Calculated properties

Li2MnOSe in Imma by r²SCAN -> cell volume per atom 13.2 A^3/atom
rhombohedral Li5Sr2Ga12 in R-3m, no. 166 by r²SCAN -> cell volume per atom 18.1 A^3/atom
tetragonal BaAl2Te4 in P4/nbm, no. 125 by r2SCAN+rVV10 -> cell volume per atom 35.0 A^3/atom; vs observed: volume = 34.77 Å³/atom (diffraction)
chalcopyrite CuAlSe2 in I-42d, no. 122 by LDA -> cell volume per atom 20.7 A^3/atom; vs observed: volume = 21.54 Å³/atom (diffraction)
orthorhombic K2PdSe2 in Immm, no. 71 by HSEsol -> cell volume per atom 26.3 A^3/atom
orthorhombic Li3MgCd2Sb3 in Imm2, no. 44 by optB86b-vdW -> cell volume per atom 24.6 A^3/atom
monoclinic TcCo3P2 in P2_1/m, no. 11 by r2SCAN+rVV10 -> cell volume per atom 11.1 A^3/atom
Cu in Fm-3m by GGA-PBE -> cell volume per atom 12.0 A^3/atom; vs observed: volume = 11.83 Å³/atom (diffraction)
rhombohedral AgGe2SbTe4 in R3m, no. 160 by r2SCAN+rVV10 -> cell volume per atom 27.3 A^3/atom
tetragonal KRhPb4 in P4/nbm, no. 125 by GGA-PBE -> cell volume per atom 32.6 A^3/atom
white tin (Sn) by PET-OMAD-S (machine-learned potential) -> cell volume per atom 26.8 A^3/atom; vs observed: volume = 27.05 Å³/atom (diffraction)
monoclinic Sc2MnSi2 in C2/m, no. 12 by r²SCAN -> cell volume per atom 17.2 A^3/atom